Calculated properties

HfZrSb (C2/c) / HSE06 / cell volume per atom 22.1 Å³ per atom
UNpIr6 (P4/mmm) / r2SCAN / cell volume per atom 16.5 Å³ per atom
K2SnAs2 (Ibam) / r2SCAN+rVV10 / cell volume per atom 33.1 Å³ per atom
KNa3Ag2As2 (Pm) / r2SCAN / cell volume per atom 24.7 Å³ per atom
rock-salt NaF (Fm-3m), on the r2SCAN structure / AFQMC (remark: in a supercell of 8 atoms, carried to the infinite crystal by the RPA) / cell volume per atom 12.2 Å³ per atom; vs lab value: volume = 12.44 Å³/atom (303 K, diffraction)
Cu5Se2S2 (Cm) / r2SCAN / cell volume per atom 16.9 Å³ per atom
BaGaAlS4 (P4/nbm) / r2SCAN+rVV10 / cell volume per atom 25.4 Å³ per atom
Pt2CuGe (Cmcm) / r2SCAN / cell volume per atom 15.2 Å³ per atom